Calculated properties

compound & symmetry & case & functional & result & measured \\
\hline
BiAlCdSe & R3m & - & PET-OMAD-S (machine-learned potential) & minimum optical phonon frequency ω$_{min}$ at the Γ point (imaginary modes negative) 33.37 cm^-1; average linear CTE at 300 K 7.648 ppm/°C; in-plane (⊥ c) coefficient of linear thermal expansion at 300 K 1.846 ppm/°C; c-axis coefficient of thermal expansion (CTE) at 300 K 19.25 ppm/°C; thermodynamic Grüneisen parameter γ$_{th}$ at 300 K 0.776; isobaric heat capacity C$_p$ at T = 300 K 94.92 J/(mol K) & - \\
Ta3Mo5 & Im-3m & - & r2SCAN & minimum optical phonon frequency ω$_{min}$ at the Γ point (imaginary modes negative) 141.8 cm^-1; average linear CTE at 300 K 5.157 ppm/°C; thermodynamic Grüneisen parameter γ$_{th}$ at 300 K 1.613; isobaric heat capacity C$_p$ at T = 300 K 191.04 J/(mol K); third-law entropy at 298.15 K 246.24 J/(mol K) & - \\
SiO2 & Ama2 & - & PBEsol & minimum optical phonon frequency ω$_{min}$ at the Γ point (imaginary modes negative) 29.41 cm^-1; thermodynamic Grüneisen parameter γ$_{th}$ at 300 K 0.774; isobaric heat capacity C$_p$ at T = 300 K 45.93 J/(mol K); third-law entropy at 298.15 K 47.91 J/(mol K) & SiO2 (cristobalite): heat capacity 45 J/(mol K) (298 K); SiO2 (quartz, P3121): Grüneisen parameter 0.653 (from expansion, bulk sound velocity and Cp at atmospheric pressure); SiO2 (α-quartz, P3121): standard entropy 41 J/(mol K) \\
FeB-type HfSi & Pnma & - & r2SCAN & minimum optical phonon frequency ω$_{min}$ at the Γ point (imaginary modes negative) 110.0 cm^-1; average linear CTE at 300 K 7.248 ppm/°C; thermodynamic Grüneisen parameter γ$_{th}$ at 300 K 1.620; isobaric heat capacity C$_p$ at T = 300 K 44.74 J/(mol K); third-law entropy at 298.15 K 53.60 J/(mol K) & - \\
Cu$_2$TaTi & Pmmm & - & PET-OMAD-S (machine-learned potential) & minimum optical phonon frequency ω$_{min}$ at the Γ point (imaginary modes negative) 98.34 cm^-1; average linear CTE at 300 K 13.24 ppm/°C; thermodynamic Grüneisen parameter γ$_{th}$ at 300 K 2.109; isobaric heat capacity C$_p$ at T = 300 K 97.32 J/(mol K); third-law entropy at 298.15 K 137.92 J/(mol K) & - \\
scheelite-type barium tungstate (BaWO4) & - & started as C2/c & r2SCAN & minimum optical phonon frequency ω$_{min}$ at the Γ point (imaginary modes negative) 61.63 cm^-1; average linear CTE at 300 K 11.49 ppm/°C; thermodynamic Grüneisen parameter γ$_{th}$ at 300 K 1.141; isobaric heat capacity C$_p$ at T = 300 K 117.48 J/(mol K); third-law entropy at 298.15 K 154.02 J/(mol K) & linear thermal expansion coefficient 10.95 10⁻⁶/K (single crystal, in the basal plane, 303.15 to 1423.15 K, dilatometry), heat capacity 133.8 J/(mol K) (298 K), standard entropy 152 J/(mol K) (tetragonal) \\
TiIn & Pmma & - & r2SCAN & minimum optical phonon frequency ω$_{min}$ at the Γ point (imaginary modes negative) 78.43 cm^-1; average linear CTE at 300 K 12.11 ppm/°C; thermodynamic Grüneisen parameter γ$_{th}$ at 300 K 1.745; isobaric heat capacity C$_p$ at T = 300 K 49.82 J/(mol K); third-law entropy at 298.15 K 71.12 J/(mol K) & - \\
Ag$_3$TiTe$_4$ & P-43m & - & PBEsol & minimum optical phonon frequency ω$_{min}$ at the Γ point (imaginary modes negative) 32.39 cm^-1; average linear CTE at 300 K 11.28 ppm/°C; thermodynamic Grüneisen parameter γ$_{th}$ at 300 K 0.402; isobaric heat capacity C$_p$ at T = 300 K 197.12 J/(mol K); third-law entropy at 298.15 K 368.08 J/(mol K) & - \\